{"compound": "ZnInAsSe", "space_group": "R3m", "method": "WC", "lowest zone-center optical phonon frequency (negative if imaginary) [cm⁻¹]": 44.34}
{"compound": "CuMgAs2O7", "space_group": "P21/c", "method": "r2SCAN", "square root of the per-axis mean-square displacement (MSD) of Cu at 0 K [Å]": 0.043, "square root of the per-axis mean-square displacement (MSD) of Mg at 0 K [Å]": 0.052, "square root of the per-axis mean-square displacement (MSD) of As at 0 K [Å]": 0.035, "square root of the per-axis mean-square displacement (MSD) of O at 0 K [Å]": 0.061}
{"compound": "Ni2AuGa2", "space_group": "P4/mbm", "method": "r2SCAN", "n(Ni 3d) per atom summed over filled states": 8.9, "occupied Ni 3d band center relative to the Fermi level [eV]": -1.98, "n(Au 5d) per atom summed over filled states": 9.6, "occupied Au 5d band center relative to the Fermi level [eV]": -4.97, "n(Ga 4s) per atom summed over filled states": 1.2, "occupied Ga 4s band center relative to the Fermi level [eV]": -7.36}
{"compound": "Rb2NpI6", "space_group": "R-3", "method": "r2SCAN+rVV10", "net magnetic moment μ [μ_B/atom]": 0.00}
{"compound": "K4NaCl5", "space_group": "R-3m", "method": "HSE06", "calculated E_g^dir [eV]": 6.51}
{"compound": "Ag2HgI4", "space_group": "I-4", "method": "HSE06", "high-frequency dielectric constant": 4.85, "refractive index": 2.20, "linear birefringence": 0.006, "sub-gap reflectivity R": 0.141, "electronic polarizability volume [Å³ per formula unit]": 34.1}
{"compound": "BaLaAuGa", "space_group": "F-43m", "method": "LDA", "formation energy per atom [eV/atom]": -0.49}
{"compound": "BaAg2CrS4", "space_group": "I-42m", "method": "r2SCAN", "largest on-site spin moment (sphere-integrated) [μB]": 1.85}
{"compound": "MgPd3In3", "space_group": "R-3m", "method": "r2SCAN", "reflectivity at 450 nm [%]": 48, "reflectivity at 550 nm [%]": 53, "reflectivity at 633 nm [%]": 62, "reflectivity at 650 nm [%]": 67}
{"compound": "CaAgAu4", "space_group": "F-43m", "method": "r2SCAN", "wavelength of the reflectance dip [nm]": 530, "reflectivity at the bottom of the spectral dip [%]": 53}
{"compound": "Cr2Ti2O7", "space_group": "C2/m", "method": "r2SCAN+U", "shear modulus of elasticity [GPa]": 58.8, "Young's modulus of elasticity [GPa]": 157, "Poisson's ratio": 0.34, "theoretical density [g/cm³]": 3.89, "bulk modulus [GPa]": 156, "Ranganathan–Ostoja-Starzewski anisotropy index": 1.0}
{"compound": "trigonal Rb2PtC2(10-10)/tetragonal AlGaAs2(100) [zincblende (110)] interface", "method": "r2SCAN+rVV10 with HSE06 band edges", "valence-band offset (Rb2PtC2 minus AlGaAs2) [eV]": 1.17, "conduction-band offset (Rb2PtC2 minus AlGaAs2) [eV]": 0.90}
{"compound": "Sc2In2S", "space_group": "R-3m", "system": "-1.5% uniaxial deformation along [11-20]", "method": "PBEsol", "lowest zone-center optical phonon frequency (negative if imaginary) [cm⁻¹]": 47.41}
{"compound": "Sr2CuO2Cl2", "space_group": "I4/mmm", "method": "rev-vdW-DF2", "DOS near E_F (about ±0.4 eV) [states/eV per atom]": 0.129}
{"compound": "LaRhSb", "space_group": "I41md", "method": "r2SCAN+rVV10", "remark": "metallic, and in good metals electrons carry most of the heat", "K/μ": 3.57, "longitudinal sound velocity [km s⁻¹]": 4.13, "transverse speed of sound [km s⁻¹]": 1.87, "average sound speed v_avg [km s⁻¹]": 2.10, "characteristic Debye temperature Θ [K]": 215, "κ_min [W/(m K)]": 0.51, "measured": "LaRhSb (orthorhombic TiNiSi-type, Pnma): Debye temperature 252 K (calorimetric, heat capacity)"}
{"compound": "BaSrCu2Sn4", "space_group": "Amm2", "method": "r2SCAN", "remark": "metallic, and in good metals electrons carry most of the heat", "K/μ": 1.78, "longitudinal sound velocity [km s⁻¹]": 3.75, "transverse speed of sound [km s⁻¹]": 2.13, "average sound speed v_avg [km s⁻¹]": 2.36, "characteristic Debye temperature Θ [K]": 236, "κ_min [W/(m K)]": 0.50}